Task: estimate the MACE-MPA-0 (machine-learned potential) result for Cu₃Sn (space group P3̄m1, #164) (under an applied pressure of 2 GPa).
Answer: cell volume per atom 15.6 A^3/atom
Measurements on Cu3Sn (Cmcm) at ambient pressure find a volume of 14.29 Å³/atom (293 K, diffraction).

Task: estimate the r2SCAN+rVV10 result for CmBO3 (space group Pnma).
Answer: cell volume per atom 11.5 A^3/atom